Computed values

Calculations on zinc-blende AlP (F-43m) with DFT (LDA) yield a static relative permittivity of 10.5. Experimentally, it has a static permittivity of 9.8 (zincblende, 298 K).
Calculations on intermetallic ScPd (No. 221) with DFT (LDA) yield a volume per atom of 16.8 A^3/atom. When it is measured, the volume is 17.69 Å³/atom (diffraction).